| crystal | space group | case | experiment | method | result |
|---|---|---|---|---|---|
| C₁₁H₈AgN₅O₃ | P1̄ | - | - | HSE06 hybrid DFT | calculated band gap 3.41 eV |
| Zn(AsF6)F | Imma | electrons | - | HSE06 + spin-orbit coupling | Seebeck coefficient at 900 K (doping 1e+18 per cm³) -588 μV/K; Seebeck coefficient at 900 K (doping 1e+19 per cm³) -390 μV/K; Seebeck coefficient at 900 K (doping 1e+20 per cm³) -201 μV/K; Seebeck coefficient at 900 K (doping 1e+21 per cm³) -64 μV/K |
| Sc6BBi2 | Fm-3m | - | - | r2SCAN meta-GGA | reflectance (450 nm) 42 %; reflectance (550 nm) 50 %; reflectance (633 nm) 49 %; reflectance (650 nm) 48 % |
| Zn₅Pt₆Ge | Immm | - | - | r2SCAN meta-GGA | states at the Fermi level per eV per atom of its element (Pt 5d) 0.20; states at the Fermi level per eV per atom of its element (Zn 3d) 0.008; states at the Fermi level per eV per atom of its element (Ge 4s) 0.10; states at the Fermi level per eV per atom of its element (Ge 4p) 0.28 |
| CrCl3 | R-3c | - | CrCl3 (R-3): saturation moment per atom 0.72 μB (in a saturating field, magnetometry) | HSE06 hybrid DFT | magnetic moment 0.00 μB/atom |
| VS2 | P63/mmc | - | - | r2SCAN+D3(BJ) | volume 17.2 Å³/atom |
| YZr5N4 | C2/m | - | - | r2SCAN meta-GGA | mean Bader charge (Y) 1.77 e; mean Bader charge (Zr) 1.23 e; mean Bader charge (N) -1.98 e |
| Cu₄Ca₂SbAs₃ | P4̄m2 | - | - | r2SCAN meta-GGA | calculated band gap with spin-orbit coupling 0.00 eV |